Within hybrid DFT (HSE06), Ta2TiCo9 in P-3m1 is found to have an average DOS within approximately ±0.4 eV of the Fermi level of 0.262 states/eV per atom.
Within rev-vdW-DF2, a neutral strontium monovacancy (V_Sr) in Sr2MgIr3Sb4 in No. 115 (30-atom cell) is found to have an average DOS within approximately ±0.4 eV of the Fermi level of 0.571 states/eV per atom.
L12 Fe3Ga in No. 221 was studied in DFT-PBEsol, where its average DOS within approximately ±0.4 eV of the Fermi level equals 0.686 states/eV per atom, its near-EF spin polarization equals -12.81 % and its highest spin magnetic moment among all atomic sites equals 2.340 μB. Measurements on Fe3Ga (Fm-3m) find an ordered moment of 1.7 μB (for Fe).
Sc4RuCo in No. 97 was studied in HSE03, where its average DOS within approximately ±0.4 eV of the Fermi level equals 0.772 states/eV per atom.
Within MS-B86bl, Hf2Co4AgAu in No. 139 is found to have an average DOS within approximately ±0.4 eV of the Fermi level of 0.377 states/eV per atom, a near-EF spin polarization of -68.35 %, a highest spin magnetic moment among all atomic sites of 0.719 μB and an energy relative to the composition-weighted average of HfCo2Au and HfCo2Ag in their P4/mmm forms of -0.735 meV/atom.
Within hybrid DFT (HSE06), a neutral rhodium monovacancy (V_Rh) (site 2 of 3) in Ca2Rh4InSb3 in No. 115 (30-atom cell) is found to have an average DOS within approximately ±0.4 eV of the Fermi level of 0.456 states/eV per atom.
MgPtTe in No. 216 was studied in optB88-vdW, where its average DOS within approximately ±0.4 eV of the Fermi level equals 0.168 states/eV per atom.
Within DFT (r2SCAN), Ti3CN2 in No. 129 is found to have an average DOS within approximately ±0.4 eV of the Fermi level of 0.330 states/eV per atom.
Within GAM, high-temperature V3O5 in No. 15 is found to have an average DOS within approximately ±0.4 eV of the Fermi level of 0.626 states/eV per atom, a near-EF spin polarization of 99.85 % and a highest spin magnetic moment among all atomic sites of 1.827 μB. Experiment gives V3O5 (P2/c) an ordered moment of 1.05 μB (for V, 1.5 K, neutron powder diffraction).
Within HSE12s, AlB2-type ZrB2 is found to have an average DOS within approximately ±0.4 eV of the Fermi level of 0.083 states/eV per atom.
Si substituting for As (site 2 of 4) in Ga3Al4N3As4 in Imm2 (25% Si) was studied in r²SCAN-L (remark: doubtful), where its average DOS within approximately ±0.4 eV of the Fermi level equals 0.159 states/eV per atom.
Pt4S5Te3 in Pm was studied in r²SCAN+rVV10, where its average DOS within approximately ±0.4 eV of the Fermi level equals 0.244 states/eV per atom.
Within hybrid DFT (HSE06), an aluminum-for-platinum substitution (Al_Pt) (next to 12 Pt) in Pt7Cu in No. 225 (1 in 28) is found to have an average DOS within approximately ±0.4 eV of the Fermi level of 0.733 states/eV per atom.
Within DFT (r2SCAN), HfPd6Ag in No. 65 (Cmmm order) is found to have an average DOS within approximately ±0.4 eV of the Fermi level of 0.768 states/eV per atom and a configurational energy (P4/mmm ordering taken as zero) of 27.87 meV/atom.
A neutral selenium monovacancy (V_Se) (site 2 of 8) in TaSn2PtSe8 in No. 6 (36-atom cell) was studied in r²SCAN+D3(BJ) (remark: doubtful: the average over energy may be far from the value at the Fermi level itself, and can even change the other way), where its average DOS within approximately ±0.4 eV of the Fermi level equals 0.229 states/eV per atom.
Ag2ZnGeSe3Te in Ama2 was studied in DFT (r2SCAN), where its average DOS within approximately ±0.4 eV of the Fermi level equals 0.351 states/eV per atom and its configurational energy (Cm ordering taken as zero) equals 43.79 meV/atom.